hexagonal PdNiGe (space group P-62m) by r2SCAN+rVV10 (remark: doubtful: it includes the strain energy of another functional's geometry) -> formation energy -0.42 eV/atom
a-HfO₂/Ca interface by r²SCAN (remark: a learned potential made the glass) -> work function of the parted electrode 2.87 eV
Y2Ir3PdGa4 (space group P-4m2) by r²SCAN -> resistivity times mean free path along worst axis 27.3 ×10⁻¹⁶ Ω m²
monoclinic C₆H₄Cl₃N (space group P2₁) by HSE -> calculated least direct gap 4.24 eV, calculated band gap with spin-orbit coupling 4.11 eV
monoclinic Rh₈Pt₂Al (space group C2/m) by r²SCAN -> plasma frequency 3.86 eV, rms Fermi velocity 2.66 ×10⁵ m/s, resistivity times mean free path 9.61 ×10⁻¹⁶ Ω m², lowest plasma frequency 3.37 eV, highest plasma frequency 4.38 eV, resistivity times mean free path along best axis 7.46 ×10⁻¹⁶ Ω m²
Y₆N₅F, (010) thin film, ~10 Å thick ({110} of the parent cubic lattice), outermost Y replaced by In by LDA -> work function 4.66 eV
trigonal RbHgAlF₆ (space group P312) by HSE -> calculated band gap 5.28 eV
Ta(111) (Im-3m) on top of Sb₂TeSe₂(0001) (R3m) by r2SCAN+rVV10 -> shortest distance across 2.68 Å, interface dipole -0.834 eV
trigonal TaWMo₂N₄ (space group P-3m1), at 12 GPa by SevenNet-0 (machine-learned potential) -> volume 10.2 Å³/atom
monoclinic Sr₈Pt₂Au (space group C2/m) by r²SCAN -> mean Bader basin volume (Sr) 33.5 Å³, mean Bader basin volume (Pt) 59.4 Å³, mean Bader basin volume (Au) 63.2 Å³
cubic GeV₄Te₈ (space group F-43m) by r2SCAN+rVV10 (remark: has imaginary modes; without LO-TO splitting) -> highest zone-center phonon 250 cm-1
Mg2NbBO6 (space group Pnma) by r²SCAN -> volume 9.9 Å³/atom
trigonal Sr₃Al₂ZrO₉ (space group P-3m1) by r²SCAN -> electrons per atom (filled shells, Al 3p) 0.6, band centre from the Fermi level (filled shells, Al 3p) -3.54 eV, electrons per atom (filled shells, Zr 4d) 1.9, band centre from the Fermi level (filled shells, Zr 4d) -2.97 eV, electrons per atom (filled shells, O 2p) 5.1, band centre from the Fermi level (filled shells, O 2p) -1.98 eV
cubic NiPdGaAl (space group F-43m) by GGA-PBEsol -> formation energy -0.61 eV/atom
monoclinic LiMoF₆ (space group C2/m) by r2SCAN+U -> Curie temperature 1.4 K, mean field temperature 1.9 K, Curie Weiss temperature 1.9 K, magnon bandwidth 1.6 meV, spin wave stiffness 4.2 meV Å², exchange stiffness 0.02 pJ/m
tetragonal Mo₃B₂ (space group P4/mbm) by r²SCAN -> field gradient Vzz (B) -0.29 ×10²¹ V/m², field gradient's asymmetry (B) 0.90, quadrupole coupling size (B) 0.281 MHz, highest NQR line (B) 0.158 MHz
orthorhombic Pb₂CoPaS₅ (space group Cmc2₁) by r²SCAN -> electrons per atom (filled shells, Pa 5f) 1.7, band centre from the valence band top (filled shells, Pa 5f) -2.20 eV, electrons per atom (filled shells, S 3p) 4.5, band centre from the valence band top (filled shells, S 3p) -3.38 eV
BaZn(CO3)2 (space group R-3), (0001) surface, ending in half a plane of Zn over CO3 by r²SCAN -> surface energy 0.54 J/m2
Fe3Ge (space group Pm-3m) by r²SCAN -> density of states within about 0.4 eV of the Fermi level 0.459 states/eV per atom, spin polarisation near the Fermi level -3.86 %, largest spin moment on one atom 2.745 μB [observed: ordered moment 2.2 μB (for Fe, magnetization and Mossbauer spectroscopy)]
trigonal BaCu₂GeSe₄ (space group P3₁21), Sb_Ge, defect formation energy minimized over growth conditions by r2SCAN+rVV10 with HSE06 band edges -> formation energy with Fermi level at valence band top (charge +1) 0.16 eV, formation energy with Fermi level at valence band top (charge 0) 1.03 eV, formation energy with Fermi level at valence band top (charge -1) 2.25 eV
orthorhombic GeTe (space group Pmmn) by r2SCAN+rVV10 -> hole mass (along a) 0.039 m_e, hole mass (along b) 0.054 m_e, hole mass (along c) 0.28 m_e [observed: GeTe (R3m): hole mass 0.3 m_e (2e+20 carriers per cm³, density-of-states)]
trigonal HfTiCSe (space group P-3m1) by r²SCAN -> mean Bader basin volume (Hf) 12.3 Å³, mean Bader basin volume (Ti) 9.4 Å³, mean Bader basin volume (C) 14.5 Å³, mean Bader basin volume (Se) 22.5 Å³
hexagonal BaMo₃Te₃ (space group P6₃/m) by r2SCAN+rVV10 -> bulk modulus 56 GPa
monoclinic Ga₄SnO₈ (space group C2/m) by r²SCAN -> rms displacement at 298 K (O, a) 0.079 Å, rms displacement at 298 K (O, b) 0.068 Å, rms displacement at 298 K (O, c) 0.077 Å
LaInTe2 (space group R3m), +1% uniaxial strain along [11-20] by HSE -> calculated band gap 0.98 eV
monoclinic ordered WSe₀.₅S₁.₅ (space group Pm), Sᵢ, defect formation energy minimized over growth conditions by r2SCAN+rVV10 with HSE06 band edges -> formation energy with Fermi level at valence band top (charge +1) 3.74 eV, formation energy with Fermi level at valence band top (charge 0) 3.42 eV
SrCd2Sb2 (space group P-3m1) by MS2 -> formation energy -0.49 eV/atom
tetragonal Ag₄Zn₃ (space group I4/mmm) by r²SCAN -> bulk modulus 104 GPa
tetragonal Y₂CoIrB₂N₂ (space group P-4m2) by r²SCAN -> field gradient Vzz (Y) -7.04 ×10²¹ V/m², field gradient's asymmetry (Y) 0.11, field gradient Vzz (Co) 5.31 ×10²¹ V/m², field gradient's asymmetry (Co) 0.00, quadrupole coupling size (Co) 53.9 MHz, highest NQR line (Co) 11.6 MHz
hexagonal MnCoGe (space group P6₃/mmc), Fe_Mn, 25% Fe doping by PBEsol+DMFT -> largest lasting moment of a d shell in the paramagnet 3.154 μB, largest instantaneous moment of a d shell 3.392 μB
tetradymite (Bi₂Te₂S), Te_Bi, defect formation energy minimized over growth conditions by r2SCAN+rVV10 with HSE06 band edges (remark: further charges may be stable) -> formation energy with Fermi level in mid gap 0.49 eV
orthorhombic ZrRhIrCu (space group Pmmm) by r²SCAN -> resistivity times mean free path along worst axis 19.0 ×10⁻¹⁶ Ω m²